Simulation summary

Q: What does HSE give for CrPd12Zn3 (P4/mmm)?
A: The average DOS within approximately ±0.4 eV of the Fermi level is 0.566 states/eV per atom, the spin polarisation of the electronic states near the Fermi level is 34.31 % and the largest local spin magnetic moment μ_spin is 3.431 μ_B.

Task: estimate the r²SCAN+U result for CuTi3Sn2(PO4)6 (P1).
Answer: hull distance 42 meV/atom, theoretical density 3.61 g/cm³ and formation enthalpy with spin-orbit coupling -2.519 eV atom⁻¹

Task: estimate the r²SCAN+U result for MnNb(PO4)2 (P21/m).
Answer: mean Bader charge on manganese atoms 1.62 e, mean Bader charge on niobium atoms 2.58 e, mean Bader charge on phosphorus atoms 3.87 e and mean Bader charge on oxygen atoms -1.49 e

Q: What does HSE give for a (110)-oriented surface of ordered Hg0.25Zn0.75Se (Pmn21) (Se-terminated, with Zn and Se beneath, from the bulk band edges)?
A: The surface ionisation energy is 6.06 eV.

Task: estimate the GGA-PBEsol result for beta-brass (CuZn) (Pm-3m) ((111)-plane biaxial strain: +1.5%) (remark: without LO-TO splitting).
Answer: maximum zone-center phonon frequency (no LO-TO splitting) 218 1/cm

Q: What does r²SCAN give for Sr2Rh4SnSb3 (P-4m2)?
A: The net magnetic moment μ is 0.06 μB/atom.

Task: estimate the r²SCAN result for K4HClBr2 (P2/m) (remark: without LO-TO splitting).
Answer: maximum zone-center phonon frequency (no LO-TO splitting) 485 1/cm

Task: estimate the r²SCAN+SOC result for HfSc2Pt2Ag3 (Amm2) (at a pressure of 20 GPa).
Answer: computed electronic band gap 0.00 eV

Q: What does HSE06 + SOC give for SrIr2P2 (P3221)?
A: The intrinsic conductivity per unit relaxation time (σ/τ) at T = 300 K is 0.00031 ×10¹⁸ per Ω m s, the intrinsic conductivity per unit relaxation time (σ/τ) at T = 600 K is 0.11 ×10¹⁸ per Ω m s and the intrinsic conductivity per unit relaxation time (σ/τ) at T = 900 K is 0.94 ×10¹⁸ per Ω m s.

Task: estimate the r²SCAN result for paraelectric BaAl2O4.
Answer: net magnetic moment μ 0.00 μB/atom

Task: estimate the GGA-PBEsol result for TiTaNi2Si2 (Amm2).
Answer: bulk elastic modulus 178 GPa

Q: What does HSE06 + SOC give for SrAgScSe3 (P21/m)?
A: The intrinsic thermopower at 900 K with a scattering rate proportional to the density of states is -364 uV/K.

Task: estimate the r²SCAN+rVV10 result for (C3H5ON2)(NO3) (Cc).
Answer: mean Bader charge on carbon atoms 0.64 e, mean Bader charge on hydrogen atoms 0.36 e, mean Bader charge on oxygen atoms -0.61 e and mean Bader charge on nitrogen atoms -0.42 e

Q: What does HSE give for 6H-Ba4Ta2O9 (P63/m)?
A: The volume per atom is 17.7 Å^3/atom.
Measurements on it find a volume of 17.83 Å³/atom (diffraction).

Task: estimate the r²SCAN result for Sn4O(PO4)2 (P21/c).
Answer: E_f -1.90 eV atom⁻¹

Task: estimate the r²SCAN result for Sc3PtGe3 (C2/m).
Answer: bulk elastic modulus 113 GPa

Q: What does r²SCAN give for LiSrPdF6 (C2)?
A: The effective DOS Nv (T = 300 K) is 1.8e+21 per cm³, the ΔE to next VB (same spin) is 1.31 eV and the separation of the valence-band edges of the two spin channels is 1.20 eV.

Q: What does r²SCAN give for Pt at the Ni position (next to 10 Cu and 2 Ni) in Ni5Cu7 (C2/m) (1 out of 15)?
A: The average DOS within approximately ±0.4 eV of the Fermi level is 0.801 states/eV per atom, the spin polarisation of the electronic states near the Fermi level is -45.06 % and the largest local spin magnetic moment μ_spin is 0.469 μ_B.

Q: What does HSE give for Ga at the Al position next to Zn at the Al position in sapphire (Al2O3)?
A: The E_bind for (Ga_Al-Zn_Al) (q = +1) from Ga_Al (q = 0) + Zn_Al (q = +1) (energy released on pairing) is 0.04 eV, the E_bind for (Ga_Al-Zn_Al) (q = 0) from Ga_Al (q = 0) + Zn_Al (q = 0) (energy released on pairing) is 0.01 eV and the E_bind for (Ga_Al-Zn_Al) (q = -1) from Ga_Al (q = 0) + Zn_Al (q = -1) (energy released on pairing) is 0.01 eV.

Q: What does r²SCAN+rVV10 give for the (001) surface of In31TcTe16Se32 (Cm)?
A: The surface energy per unit area is 0.42 J/m².

Task: estimate the r²SCAN + SOC result for mobile holes (h⁺) in CsCu2Br3 (Cmcm).
Answer: thermoelectric power at 300 K and a carrier density of 1e+18 cm⁻³ 603 uV/K, thermoelectric power at 300 K and a carrier density of 1e+19 cm⁻³ 406 uV/K, thermoelectric power at 300 K and a carrier density of 1e+20 cm⁻³ 220 uV/K and thermoelectric power at 300 K and a carrier density of 1e+21 cm⁻³ 77 uV/K

Q: What does r²SCAN give for Zn3Al4 (C2/m)?
A: The ε″ (interband, 0.5 eV) is 204, the ε″ (interband, 0.75 eV) is 128, the ε″ (interband, 1 eV) is 73, the ε″ (interband, 1.25 eV) is 53, the ε″ (interband, 1.5 eV) is 42 and the ε″ (interband, 2 eV) is 23.

Q: What does r²SCAN give for La2Al3Si (Pmm2)?
A: The C11 is 164 GPa, the C12 is 39.5 GPa, the C13 is 42.4 GPa, the C22 is 96.4 GPa, the C23 is 39.4 GPa and the C33 is 168 GPa.

Task: estimate the MN15-L result for Pt3Se4Te2 (P3m1) (at a pressure of 2 GPa).
Answer: average DOS within approximately ±0.2 eV of the Fermi level 0.296 states/eV per atom